Simulation summary

- hafnium hydride (Hf$_4$H$_7$) (space group P$\bar{4}$3m): r2SCAN magnetic moment per atom 0.0 μB/atom
- barium silver copper oxide (Ba$_3$AgCuO$_5$) (space group C2/c): r2SCAN magnetic moment per atom 0.0 μB/atom
- cesium lead actinium sulfide (Cs$_2$PbAc$_2$S$_5$) (space group R3m): r2SCAN+rVV10 magnetic moment per atom 0.0 μB/atom
- intermetallic MgVCo$_2$ (space group Fm$\bar{3}$m): r2SCAN magnetic moment per atom 0.0 μB/atom
- NbNi2Be3 (space group Pmn21): r2SCAN magnetic moment per atom 0.1 μB/atom
- K2PtCl3F (space group Amm2): r2SCAN magnetic moment per atom 0.0 μB/atom
- intermetallic K$_2$MgPd$_2$ (space group P2$_1$/m): r2SCAN magnetic moment per atom 0.0 μB/atom
- cubic BaZrO3 (space group Pm-3m): r2SCAN magnetic moment per atom 0.0 μB/atom
- lithium copper telluride (Li$_5$CuTe$_3$) (space group Imm2): r2SCAN magnetic moment per atom 0.0 μB/atom
- Gd$_2$Mo$_2$C$_2$N (space group C2/m): r2SCAN magnetic moment per atom 0.0 μB/atom
- sodium nickel sulfide (NaNi$_2$S$_3$) (space group R$\bar{3}$m): r2SCAN magnetic moment per atom 0.0 μB/atom
- intermetallic EuAu (space group Pm$\bar{3}$m): PBE magnetic moment per atom 3.6 μB/atom
- yttrium silver telluride (YAgTe$_2$) (space group P3m1): HSE06 magnetic moment per atom 0.0 μB/atom
- CaMnSn (space group P4/nmm): r2SCAN+rVV10 magnetic moment per atom 0.0 μB/atom
- beta-MgCl2 (space group P-3m1): r2SCAN+rVV10 magnetic moment per atom 0.0 μB/atom
- K2Mo4O11 (space group Cc): r2SCAN+U magnetic moment per atom 0.2 μB/atom
- AcTaO4 (space group I41/a): r2SCAN magnetic moment per atom 0.0 μB/atom
- YPdIn2 (space group Cmcm): PBEsol magnetic moment per atom 0.0 μB/atom
- NbW3 (space group Fm-3m): r2SCAN magnetic moment per atom 0.0 μB/atom
- AgCrSe2 (space group R-3m): r2SCAN magnetic moment per atom 0.0 μB/atom [measured: AgCrSe2 (hexagonal delafossite-type, polar R3m): saturation moment per atom = 0.7 μB (single crystal, in a saturating field, pulsed-field magnetization)]
- platinum silicide (Pt$_3$Si) (space group Pm$\bar{3}$m): r2SCAN magnetic moment per atom 0.0 μB/atom
- intermetallic Sc$_2$MgGa$_2$ (space group P4/mbm): PBE magnetic moment per atom 0.0 μB/atom
- rock-salt ScBi (space group Fm$\bar{3}$m): r2SCAN+rVV10 magnetic moment per atom 0.0 μB/atom
- rubidium magnesium gold telluride (Rb$_2$MgAu$_4$Te$_4$) (space group C222): r2SCAN+rVV10 magnetic moment per atom 0.0 μB/atom
- SiO$_2$ (space group P2$_1$): r2SCAN+rVV10 magnetic moment per atom 0.0 μB/atom
- thorium iridium arsenide (ThIrAs) (space group I4$_1$md): PBE magnetic moment per atom 0.0 μB/atom
- beryllium palladium sulfide (BePd$_2$S$_3$) (space group I$\bar{4}$m2): r2SCAN magnetic moment per atom 0.0 μB/atom
- magnesium palladium indium silicide (MgPd$_5$In$_3$Si) (space group R3m): PBEsol magnetic moment per atom 0.0 μB/atom
- intermetallic BaRh$_2$Pb$_2$ (space group I4/mmm): PBE magnetic moment per atom 0.0 μB/atom
- BaPtSc2O5 (space group P4/mbm): r2SCAN magnetic moment per atom 0.0 μB/atom
- barium protactinium oxide (Ba$_2$Pa$_2$O$_7$) (space group R$\bar{3}$m): r2SCAN magnetic moment per atom 0.0 μB/atom
- Na2TlBiSe4 (space group R-3m): r2SCAN magnetic moment per atom 0.0 μB/atom